R-3m PtTe(0001) on P-4m2 HgCdTe2(001) [zincblende (100)]; r²SCAN+rVV10 with HSE06 band edges (remark: this method failed a lab check: a barrier's change between two metals on one substrate); electron barrier: 0.11 eV; hole barrier: 0.32 eV
a-CoFeScB (atomic ratio Co:Fe:Sc:B = 55:18:5:22); r²SCAN (remark: a learned potential made the glass); harmonic heat capacity (500 K): 0.498 J/(g K); harmonic heat capacity (600 K): 0.507 J/(g K)
KLuCr2O8 (space group P-3m1); HSE; calculated least direct gap: 3.97 eV; calculated band gap with spin-orbit coupling: 3.95 eV
Mn2 O4 Ti1 (space group Imma, orthorhombic); r²SCAN+U; volume: 11.7 Å³/atom; vs measured: Mn2 O4 Ti1 (Fd-3m): volume = 11.67 Å³/atom (diffraction)